Calculated properties

| compound | space group | case | functional | remark | result | measured |
|---|---|---|---|---|---|---|
| 3R-WS2 | R3m | sheet, 4 layers | optB88-vdW | - | cleavage energy 0.46 J/m² | - |
| tetragonal Rb₂HgCl₄ | #139 | - | DFT-r2SCAN | - | density 3.71 g/cm³; cohesive energy 2.65 eV/atom | - |
| tetradymite-type Sb₂SeTe₂ | - | 2D sheet, 2 layers | PET-OMAD-S+D3(BJ) (machine-learned potential) | - | cleavage energy 0.72 J/m² | - |
| rhombohedral Li₂Al₃O₄N | #166 | - | DFT-r2SCAN | - | energy of formation -2.66 eV per atom | - |
| monoclinic LaNbO₄ | - | - | PET-OMAD-S (machine-learned potential) | - | volume 14.0 Å³ per atom | volume 13.95 Å³/atom (diffraction) |
| tetragonal RbBaCuC₄ | #107 | - | DFT-r2SCAN | - | energy of formation 0.16 eV per atom | - |
| tetragonal Sn₂GeSi | #115 | - | DFT-PBEsol | without LO-TO splitting | top optical phonon 328 cm⁻¹ | - |
| triclinic Fe₂CrO₃F₃ | #2 | - | BEEF-vdW | - | volume 11.8 Å³ per atom | - |
| trigonal Ba₂SrSi₆N₂O₁₂ | #143 | at 12 GPa | DFT-PBEsol | - | hole mass (harmonic mean over directions) 2.000 m_e | - |
| L12 YIn₃ | - | at 2 GPa | DFT (LDA) | doubtful | mean Fermi velocity 7.115 10⁵ m/s | - |
| tetragonal Zn₂TeSe | #115 | - | DFT (LDA) | - | energy of mixing from ZnSe and ZnTe in the F-43m structure 24.55 meV/atom | - |
| scheelite-type BaWO4 | I41/a | - | PBE, from the elastic constants | - | longitudinal sound speed of a polycrystal 3.76 km/s; shear sound speed of a polycrystal 1.96 km/s; Debye temperature from the elastic constants 250 K | - |
| tetragonal YOCl | #129 | (001) slab | HSE06, with the vacuum from r2SCAN+rVV10 | - | surface ionisation energy by HSE06 8.30 eV; surface electron affinity by HSE06 at the most stable face 1.92 eV | - |
| cubic PrThSbTe | #216 | - | r2SCAN+rVV10 | 4f moments left out | net moment 0.00 μB per atom | - |
| monoclinic BaLaInO₄ | #4 | - | DFT-r2SCAN | - | density 6.57 g/cm³; energy above competing phases 32 meV/atom; cohesive energy 5.61 eV/atom | - |
| triclinic NbSe₂I₂ | #2 | - | DFT-PBE | - | net moment 0.00 μB per atom | - |
| monoclinic SnGeS₃ | #14 | 2D sheet, 2 layers | rev-vdW-DF2 | - | cleavage energy 0.37 J/m² | - |
| trigonal Na₂CeF₆ | #150 | - | DFT-r2SCAN | - | shear modulus 26.3 GPa; Young's modulus 69 GPa | - |
| tetragonal LaC₂ | #139 | +2% biaxial strain in the (001) plane | DFT-PBEsol | - | lattice constant a 3.970 Å; lattice constant c 6.512 Å; density 5.274 g/cm³; mean distance to the nearest neighbour 1.732 Å; shortest distance from La to its first shell of neighbours 2.609 Å; longest distance from La to its first shell of neighbours 2.880 Å | unstrained LaC2 (CaC2 type, I4/mmm): a = 3.934, c = 6.572 Å (297 K, neutron diffraction); unstrained LaC2 (tetragonal, I4/mmm): density 5.29 g/cm³ (298 K) |
| monoclinic PtPd₂NiSi₂Ge₂ | #6 | - | DFT-PBEsol | - | mean distance from Ge to its 6 nearest neighbours 2.500 Å; mean distance from Si to its 6 nearest neighbours 2.498 Å | - |
| monoclinic AlIBr₂ | #8 | temperature: 300, carriers: holes, doping: 19 | derived from HSE06 and from r2SCAN's bands with HSE06's correction to the gap (with spin-orbit coupling) | - | calculated band gap with spin-orbit coupling 3.36 eV | - |
| hexagonal Ba₂Pd₃Ag | #194 | - | DFT-r2SCAN | - | calculated band gap 0.00 eV | - |
| rhombohedral Ba₂ThP₂ | #166 | - | r2SCAN+rVV10 | - | density 5.14 g/cm³; energy above competing phases 32 meV/atom; cohesive energy 4.88 eV/atom; states at Fermi level 0.54 per eV per atom | - |
| orthorhombic Mg₃Hg₂Cd | #51 | - | DFT-r2SCAN | - | net moment 0.00 μB per atom | - |
| rhombohedral TlBiGe₃Te₅ | #160 | - | r2SCAN+rVV10 | - | density 7.09 g/cm³; energy above competing phases 39 meV/atom; cohesive energy 3.10 eV/atom | - |
| NbCo2Al | P4/mmm | - | DFT-PBEsol | - | density of states within about 0.2 eV of the Fermi level 0.715 states/eV per atom; mean Fermi velocity 3.880 10⁵ m/s; shear modulus (Hill average) 99.67 GPa; Young's modulus (Hill average) 258.2 GPa; elastic constant C11 334.1 GPa; elastic constant C12 135.7 GPa | - |
| trigonal BiTeI | #156 | - | r2SCAN+D4 | - | calculated least direct gap 1.55 eV | BiTeI (P-3m1): band gap 0.38 eV |
| strontiofluorite (SrF₂) | - | -2.4% biaxial strain in the (001) plane | PW91 | - | calculated band gap 7.15 eV | - |
| orthorhombic Sr₅P₄ | #64 | - | DFT-r2SCAN | - | density 3.71 g/cm³; energy above competing phases -29 meV/atom; cohesive energy 3.79 eV/atom | - |
| rhombohedral Mg₂Hf₈Re₃Rh₇ | #160 | - | DFT-PBE | - | volume 17.1 Å³ per atom | - |
| zincblende LiI | - | - | DFT (LDA) | without LO-TO splitting | top optical phonon 293 cm⁻¹ | LiI (Fm-3m): highest zone-centre phonon 144 cm⁻¹ (film, far-infrared transmission) |
| Ti6Ru7Sb3 | P3m1 | - | DFT-r2SCAN | - | calculated band gap 0.00 eV | - |